DFT results

r2SCAN+rVV10 shifted to the HSE06 gap run on GdBiSe3 [R3m, no. 160] finished: refractive index for 589 nm light polarised normal to the c axis = 4.15, index of refraction along c at a wavelength of 589 nm = 3.59
r2SCAN+rVV10 run on LaZr2Ru2 [I4/mmm, no. 139] (remark: doubtful: it includes the strain energy of another functional's geometry) finished: enthalpy of formation = -0.34 eV atom⁻¹
HSE06 with spin–orbit coupling run on Ag2ZnSnTe2S2 [Fmm2, no. 42], holes finished: thermopower S with 1e+18 carriers/cm³ at 300 K = 529 μV/K, thermopower S with 1e+19 carriers/cm³ at 300 K = 352 μV/K, thermopower S with 1e+20 carriers/cm³ at 300 K = 188 μV/K, thermopower S with 1e+21 carriers/cm³ at 300 K = 52 μV/K
r2SCAN+U run on Na2BaMn(PO4)2 [P-3m1] finished: paramagnetic Curie temperature θp = -13 K
r²SCAN run on YFe2Al [P6_3/mmc, no. 194] finished: enthalpy of formation = -0.19 eV atom⁻¹
r²SCAN run on Cs3(B12H12)Br [R-3m, no. 166] finished: conduction-band Fröhlich electron–phonon coupling constant = 3.33, electron polaron binding energy = 52 meV, electron polaron effective mass = 0.85 m_e, average ħω_LO = 15 meV
EAM (force field) run on Co2Pt3 [C2/m, no. 12] finished: lowest q = 0 optical phonon frequency ν_opt (minus sign if imaginary) = 95.89 cm^-1
r²SCAN run on MnAuZn2 [F-43m, no. 216] finished: m(Mn) = 3.95 Bohr magnetons, m(Au) = 0.05 Bohr magnetons
r2SCAN+rVV10 run on K3Sn2Br7 [I4/mmm, no. 139], 119Sn Mössbauer spectrum finished: isomer shift (IS) at the Sn site relative to CaSnO3 or SnO2 = 4.05 mm/s, quadrupolar splitting for Sn = 0.17 mm/s, electric field gradient Vzz at Sn = -2.02 ×10²¹ V/m², asymmetry parameter of the electric field gradient at Sn = 0.00
r²SCAN run on (11-20)-oriented Au2CuSn3 surface [P6_322, no. 182], 3.7 Å film finished: mean nearest-neighbour distance = 2.678 Å, film thickness (nucleus to nucleus) = 2.633 Å, minimum nearest-neighbour distance = 2.635 Å
r²SCAN run on wurtzite gallium nitride, O_N–Ge_Ga finished: trap level Et − Ev (2+/0) = 2.02 eV
a learned potential run on amorphous aluminum silicon oxide (Al0.65Si0.35O1.675) finished: ρ = 2.653 g/cm^3, number density = 78.895 atoms/nm³, average cation CN = 4.261
r²SCAN run on Y(CH3ON)2(HCO2)3 [C2, no. 5] finished: enthalpy of formation = -1.06 eV atom⁻¹
r2SCAN+rVV10 run on Li4Y3PuTe8 [R-3m, no. 166] finished: average volume per atom = 28.7 Å^3/atom
GGA-PBEsol run on ordered Cd0.6Zn0.4Te [I-4m2, no. 119] finished: lowest q = 0 optical phonon frequency ν_opt (minus sign if imaginary) = 30.52 cm^-1
optB88-vdW run on SbAt3 [R-3], sheet, 1 layer finished: energy of cleavage = 0.25 J/m^2
r2SCAN+rVV10 run on amorphous Sr37Al33Si30 oxide (remark: a learned potential made the glass) finished: phonon heat capacity Cv(500 K) in the harmonic approximation = 0.709 J/g·K, phonon heat capacity Cv(600 K) in the harmonic approximation = 0.742 J/g·K
r²SCAN run on ordered Zr3W0.875Mo0.125N6 [Cm, no. 8] finished: average volume per atom = 12.5 Å^3/atom
r²SCAN run on Zr6CON [P4_2nm, no. 102] finished: DOS(EF) = 0.47 per eV per atom
r2SCAN+U on a learned potential's paths run on LiVSi2O6 [C2/c], Li migration by the vacancy mechanism, charge: 1, path: the easiest that leads in all three directions finished: energy barrier for 3D migration = 1.96 eV
r²SCAN run on (010)-oriented Hf2TiN2 surface [C2/m, no. 12] finished: surface energy = 1.77 J/m^2
r²SCAN run on (11-20)-oriented RaCa2As2 surface [P-3m1, no. 164], 4.9 Å film finished: surface energy = 0.66 J/m^2
r2SCAN+rVV10 shifted to the HSE06 gap run on C15H16O4 [P21] finished: index of refraction at 26° to the a-axis for a wavelength of 589 nm = 1.68, n (E ∥ b, λ = 589 nm) = 1.70, refractive index at 22° from [001] at a wavelength of 589 nm = 1.74
r²SCAN run on Li2SrThF8 [I-4, no. 82] finished: average volume per atom = 13.5 Å^3/atom
r²SCAN run on Ni4AlGe [Pmc2_1, no. 26] (remark: metallic, and in good metals electrons carry most of the heat) finished: B/G ratio = 2.62, longitudinal elastic wave velocity (vl) = 5.96 km s⁻¹, vt = 3.00 km s⁻¹, Debye-averaged speed of sound = 3.36 km s⁻¹, θ_Debye = 446 K, minimal lattice thermal conductivity (k_min) = 1.3 W/m-K
r2SCAN+rVV10 with HSE06 band edges run on C2/c LuNbO4(110) on Pbam Bi2Al4O9(010) finished: valence band offset (film relative to the substrate) = -0.38 eV, conduction band offset (film relative to the substrate) = 0.97 eV
r²SCAN run on La7Zn3N2 [Cmmm, no. 65] finished: bare Drude plasma energy = 3.03 eV, unscreened plasma energy (minimum over polarisation directions) = 2.56 eV, energy of the lowest plasmon mode = 11.48 eV, quasi-static Q_LSPR (−ε1/ε2) at 633 nm = 0.38, opaque-surface solar absorptance α_sol = 40 %, visible light transmittance of a 10 nm film = 29 %
r2SCAN+rVV10 run on C4H14Ga2N2Se5 [C2/c, no. 15] finished: enthalpy of formation = -0.33 eV atom⁻¹
r²SCAN run on ordered RuSb0.5As1.5 [Pm, no. 6] finished: hole mass 7° off [10−1] = 0.28 m_e, hole effective mass along the b axis = 0.54 m_e, effective mass of holes in the [101] direction = 0.60 m_e
r²SCAN run on C54 titanium disilicide finished: shear modulus = 122 GPa, Young's modulus of elasticity = 287 GPa, lateral contraction ratio ν = 0.18, mass density = 4.12 g/cm^3, bulk modulus = 147 GPa, AU = 0.43; vs lab value: shear modulus 116.9 GPa (single crystal, Hill average of Nakamura's measured elastic constants), Young's modulus 264 GPa (293 K), Poisson's ratio 0.24, density 4.043 g/cm³, bulk modulus 148.9 GPa (single crystal, Hill average of Nakamura's measured elastic constants)
GGA-PBEsol run on ordered SnS1.75Se0.25 [R3m, no. 160] finished: lowest q = 0 optical phonon frequency ν_opt (minus sign if imaginary) = 55.06 cm^-1
r2SCAN+rVV10 with HSE06 band edges run on BaAg2SnSeS3 [P1], Sb on Sn's site, in the growth that favours it most finished: formation energy in the +1 charge state with the Fermi level at the valence band maximum = 0.63 eV, formation energy in the -1 charge state with the Fermi level at the valence band maximum = 1.20 eV